First-principles data

NaCuSe (space group F-43m) by hybrid DFT (HSE06) → calculated smallest valence-to-conduction band separation at the same k-point 1.23 eV, D_calc 4.53 g cm⁻³
YCuPdO4 (space group C2/c) by DFT-PBE → maximum magnetic moment on an individual atom 0.11 μ_B, magnetisation μ0M 0.03 T, absolute value of the spin polarization at EF 42 %, energy of the lowest non-ferromagnetic order relative to the ferromagnetic state 0.0 meV per magnetic atom
tetragonal inverse spinel Mg2SnO4, temperature: 300, bands: hse06, carriers: electrons, doping: 19 by r²SCAN's bands fitted to HSE06's (with spin-orbit coupling) → E_CBM − E_VBM of the bands used (HSE06+SOC) 4.81 eV
BaCaPd (space group I4mm), wavelength: 532, thickness: 10 by DFT-PBEsol → metric chroma (C*) 11, α_sol (flat surface) 40 %, visible light transmission (VLT) at 10 nm film thickness 46 %, width of the photon-energy range with indefinite permittivity 0.00 eV, polarization contrast in reflectance at 532 nm 21 points
Zr2ReAg (space group P4/mmm) by PBEsol with the coupling to phonons → Sommerfeld constant γ 16.45 mJ/(mol K²)
antifluorite Na2Se, external pressure of 1 GPa by vdW-DF → atomic volume 26.8 Å³/atom [experiment: Na2Se (Fm-3m) at ambient pressure: volume 26.31 Å³/atom (diffraction)]
NaLaTc2O6 (space group Pmc21) by DFT (r2SCAN) → maximum magnetic moment on an individual atom 1.38 μ_B, magnetisation μ0M 0.00 T, energy of the lowest non-ferromagnetic order relative to the ferromagnetic state -300 meV per magnetic atom
Ta3NbS7Se (space group P3m1), neutral S vacancy defect (site 6 of 7), calculated in a cell of 36 atoms by DFT (LDA) → N(E) within ~0.4 eV of EF 0.600 states/eV per atom
B2 RuAl (space group Pm-3m), +4.5% shear strain between [110] and [001] by DFT-PBEsol → lowest q = 0 optical phonon frequency ν_opt (minus sign if imaginary) 291.3 cm⁻¹, electron-phonon coupling strength λ 0.378, electron mean free path λ (300 K) 8.490 nm
A15 V3Al by DFT-PBE → D_calc 5.38 g cm⁻³, decomposition energy ΔEd (compound minus competing phases) 6 meV atom⁻¹, cohesion energy 5.03 eV per atom, DOS(EF) 1.96 per eV per atom
AcOBr (space group P4/nmm) by DFT (r2SCAN) → high-frequency relative permittivity 4.12
RbGdHgS3 (space group Cmcm) by DFT (r2SCAN) → shear modulus G 16 GPa, Young's modulus (Y) 40 GPa
LiPt2Zn (space group P4/mmm) by DFT (r2SCAN) → D_calc 14.07 g cm⁻³, decomposition energy ΔEd (compound minus competing phases) 17 meV atom⁻¹, cohesion energy 4.23 eV per atom, DOS(EF) 0.32 per eV per atom
Ga2ScN3 (space group I-4m2) by DFT-PBEsol → D_calc 5.096 g cm⁻³, average nearest-neighbor distance ⟨dNN⟩ 1.984 Å, lattice parameter a 3.265 Å, c lattice constant 13.85 Å, average Sc-site bond length (4 nearest neighbors) 2.063 Å
HgCr2S4 (space group Fd-3m) by DFT-PBE → maximum magnetic moment on an individual atom 2.71 μ_B, magnetisation μ0M 0.51 T, energy of the lowest non-ferromagnetic order relative to the ferromagnetic state 7 meV per magnetic atom [experiment: ordered moment 2.71 μB (for Cr, 4.2 K), saturation moment per atom 0.8571 μB (2 K, SQUID magnetometry)]
Cs2ZrCl6 (space group Fm-3m) by the Bethe-Salpeter equation (on r²SCAN's bands) → total oscillator strength f_tot of the first bright exciton 1.18 per nm³, E(S1) − E(T1) 216.1 meV, BSE binding energy of the lowest singlet exciton 1.913 eV, energy offset ΔE of the lowest optically bright exciton from the lowest singlet state 356 meV
BaS (space group P63/mmc) by r²SCAN+rVV10 → heat of formation -2.38 eV per atom [experiment: BaS (NaCl type, Fm-3m): formation enthalpy -443.5 kJ/mol, or -2.298 eV/atom (298 K)]
DyTaOs2 (space group Fm-3m) by DFT (r2SCAN) → D_calc 17.29 g cm⁻³, decomposition energy ΔEd (compound minus competing phases) 104 meV atom⁻¹, DOS(EF) 0.12 per eV per atom
Ba2P7Br (space group P21/m), temperature: 300 by Boltzmann equation in PET-MAD, on a structure that the potential relaxed and DFT didn't → mean phonon thermal conductivity κph at 300 K from the Peierls-Boltzmann equation with a learned interatomic potential 0.56 W/m-K, κL along the highest-κL direction (BTE, MLIP, 300 K) 0.60 W/m-K, κL along the lowest-κ direction at 300 K (MLIP, BTE) 0.52 W/m-K, lattice thermal conductivity anisotropy ratio κ_max/κ_min at 300 K (BTE, machine-learned potential) 1.14, average isotopically pure lattice thermal conductivity at 300 K (BTE, machine-learning potential) 0.56 W/m-K, phonon ⟨Γ/ω⟩ at 300 K (MLIP, BTE) 4.4 %
BaTlPb (space group P3m1), wavelength: 800, thickness: 10 by DFT-PBEsol → lowest of the three principal plasma energies 3.15 eV, optical reflectance for 800 nm light 51 %, plasmonic quality factor −ε1/ε2 at 800 nm 0.00, CIE L* 74, a* 1, b* -5
Cs2AuInBr6 (space group P4/mmm) by optB88-vdW → calculated band gap 0.00 eV
Sc4Pt4Si7 (space group I4/mmm) by DFT (r2SCAN) → net magnetization 0.00 Bohr magnetons per atom
HfVB2 (space group P4/mmm) by DFT-PBEsol → lowest q = 0 optical phonon frequency ν_opt (minus sign if imaginary) 186.3 cm⁻¹, ab-plane electron-phonon resistivity at 300 K 9.047 uOhm cm, e-ph resistivity at 300 K (I ∥ c) 9.371 uOhm cm, electron-phonon coupling strength λ 0.323, electron mean free path λ (300 K) 10.65 nm
BaAg2SnSe4 (space group I222) by DFT-PBE → lattice parameter a 7.146 Å, cell length b 7.711 Å, c lattice constant 8.572 Å [experiment: a = 7.115, b = 7.499, c = 8.338 Å (298 K, diffraction, on the paper's own axes)]